Calculated properties

At the r2SCAN+rVV10 level, TaWSe3Te [P3m1] (+3% biaxial strain in the (0001) plane) shows a length of lattice vector a of 3.533 Å, a c-axis lattice parameter of 13.21 Å, a calculated density of 8.483 g/cm^3, an avg. NN distance rNN of 2.620 Å, a shortest Se nearest-neighbour distance of 2.586 Å and a largest Se–ligand distance in the first coordination shell of 2.587 Å.

According to HSE06, fluorite-type barium bromide [Fm-3m] has a length of lattice vector a of 7.723 Å, a calculated density of 4.284 g/cm^3 and an avg. NN distance rNN of 3.344 Å. Measurements on BaBr2 (C23, Pnma) find a density of 4.781 g/cm³.

According to r2SCAN, Bi_Te in a sheet of Ag2TeI6 (1 in 4) has a length of lattice vector a of 7.458 Å, a separation of the outermost nuclei along the surface normal of 3.574 Å, a ⟨d⟩ from the doped site to its 6 NNs of 3.087 Å and a relative change in area per atom of -0.461 %.

According to PBEsol, Co21NiPt2 [Immm] (at 6 GPa) has a length of lattice vector a of 4.941 Å, a length of lattice vector b of 6.969 Å, a c-axis lattice parameter of 14.82 Å, a calculated density of 10.97 g/cm^3, an avg. NN distance rNN of 2.438 Å and a shortest Ni nearest-neighbour distance of 2.413 Å.

At the r2SCAN level, Bi_Mg in trirutile-type magnesium tantalate (1 in 4) shows a length of lattice vector a of 4.788 Å, a c-axis lattice parameter of 9.349 Å, a ⟨d⟩ from the doped site to its 6 NNs of 2.276 Å and a relative change in volume per atom of 4.500 %.

At the vdW-DF-cx level, orthorhombic Ba2BiInS5 [Cmc21] shows a length of lattice vector a of 4.161 Å, a length of lattice vector b of 18.193 Å and a c-axis lattice parameter of 12.661 Å. When it is measured, a = 4.253, b = 18.252, c = 12.685 Å (293 K, diffraction, on the paper's own axes).

According to r2SCAN, B1 chromium mononitride (remark: not the ground state) has a length of lattice vector a of 4.182 Å. In the lab, it shows a = 4.148 Å (NaCl type).

According to r2SCAN, trigonal Cd3HgS2Te2 [P3m1] (-1% uniaxial strain along [0001]) has a length of lattice vector a of 4.411 Å, a c-axis lattice parameter of 14.28 Å, a calculated density of 5.914 g/cm^3, an avg. NN distance rNN of 2.626 Å, a shortest Cd nearest-neighbour distance of 2.538 Å and a largest Cd–ligand distance in the first coordination shell of 2.840 Å.

According to r2SCAN, Cl substituting for Se (site 2 of 4) in Cd5Hg3S4Se4 [R3m] (1 in 12) has a length of lattice vector a of 4.262 Å, a c-axis lattice parameter of 84.05 Å, a ⟨d⟩ from the doped site to its 4 NNs of 2.920 Å and a relative change in volume per atom of 0.837 %.

At the r2SCAN level, hexagonal LuCo3CuC [P6/mmm] (+0.8% uniaxial strain along [0001]) shows a length of lattice vector a of 4.935 Å, a c-axis lattice parameter of 6.669 Å, a calculated density of 10.09 g/cm^3, an avg. NN distance rNN of 2.170 Å, a shortest Lu nearest-neighbour distance of 2.789 Å and a largest Lu–ligand distance in the first coordination shell of 3.334 Å.

According to r2SCAN, Hf2Ti2BiSb [I4mm] has a length of lattice vector a of 3.991 Å, a c-axis lattice parameter of 15.62 Å, a calculated density of 10.46 g/cm^3, an avg. NN distance rNN of 2.863 Å and a minimum distance between any two atoms of 2.822 Å.

At the r2SCAN level, Nb_Mo in tetragonal La2MoO5 [I4/m] (1 in 4) shows a length of lattice vector a of 8.948 Å, a c-axis lattice parameter of 6.113 Å, a ⟨d⟩ from the doped site to its 4 NNs of 1.941 Å and a relative change in volume per atom of 0.616 %.

At the r2SCAN level, monoclinic Al3P2As [P21] shows a length of lattice vector a of 3.911 Å, a length of lattice vector b of 6.428 Å and a c-axis lattice parameter of 10.35 Å.

At the HSE06 level, RbKC2 [Pmmn] shows a length of lattice vector a of 4.725 Å, a length of lattice vector b of 5.722 Å, a c-axis lattice parameter of 7.831 Å, a calculated density of 2.331 g/cm^3 and an avg. NN distance rNN of 2.157 Å.

According to r2SCAN, Zn substituting for Ga (5-fold site) in ScPdGa4 [P21/m] (1 in 16) has a length of lattice vector a of 4.103 Å, a length of lattice vector b of 6.650 Å, a c-axis lattice parameter of 7.747 Å, a ⟨d⟩ from the doped site to its 5 NNs of 2.599 Å and a relative change in volume per atom of -0.271 %.

At the PBEsol level, Al_Ge in orthorhombic CoNiGe4 [Fmmm] (1 in 16) shows a length of lattice vector a of 8.133 Å, a length of lattice vector b of 8.073 Å, a c-axis lattice parameter of 10.14 Å, a ⟨d⟩ from the doped site to its 13 NNs of 2.776 Å and a relative change in volume per atom of -0.283 %.

At the rev-vdW-DF2 level, orthorhombic cadmium orthostannate [Pbam] shows a length of lattice vector a of 5.613 Å, a length of lattice vector b of 9.990 Å and a c-axis lattice parameter of 3.219 Å. When it is measured, a = 5.546, b = 9.888, c = 3.193 Å (diffraction, on the paper's own axes).

At the r2SCAN0 level, X2 phase YSO shows a length of lattice vector a of 14.368 Å, a length of lattice vector b of 6.711 Å, a c-axis lattice parameter of 10.391 Å and a beta of 122.22 deg. As measured, it has a = 14.406, b = 6.728, c = 10.421 Å (diffraction, on the paper's own axes).

According to r2SCAN, pyrite-type ruthenium(IV) oxide has a length of lattice vector a of 4.844 Å, a calculated density of 7.777 g/cm^3 and an avg. NN distance rNN of 1.983 Å. As measured, it has a = 4.859 Å (time-of-flight neutron powder diffraction). As measured, RuO2 (tetragonal, P42/mnm) has a density of 6970 kg/m³ (298 K).

According to r2SCAN, tetragonal TaNO [I41md] has a length of lattice vector a of 3.907 Å, a c-axis lattice parameter of 10.28 Å, a calculated density of 8.929 g/cm^3, an avg. NN distance rNN of 1.950 Å, a shortest N nearest-neighbour distance of 1.941 Å and a largest N–ligand distance in the first coordination shell of 2.052 Å.

At the r2SCAN level, Ni_Li in rhombohedral Na2Li2SrP2 [R-3m] (1 in 14) shows a length of lattice vector a of 4.417 Å, a c-axis lattice parameter of 25.73 Å, a ⟨d⟩ from the doped site to its 3 NNs of 2.405 Å and a relative change in volume per atom of -0.729 %.

According to PBEsol, tetragonal BaCu2Sb2 [P4/nmm] has a length of lattice vector a of 4.629 Å, a c-axis lattice parameter of 10.59 Å, a calculated density of 7.436 g/cm^3 and an avg. NN distance rNN of 2.798 Å.

According to r2SCAN, Sr_Na (site 2 of 2) in tetragonal Na2CdSnS4 [I-4] (1 in 8) has a length of lattice vector a of 6.672 Å, a ⟨d⟩ from the doped site to its 4 NNs of 2.941 Å and a relative change in volume per atom of -0.876 %.

At the r2SCAN level, Si [Pbam] shows a length of lattice vector a of 7.297 Å, a length of lattice vector b of 11.94 Å, a c-axis lattice parameter of 3.845 Å, a calculated density of 2.228 g/cm^3 and an avg. NN distance rNN of 2.337 Å. In the lab, Si (amorphous) shows a density of 2.32 g/cm³ (300 K).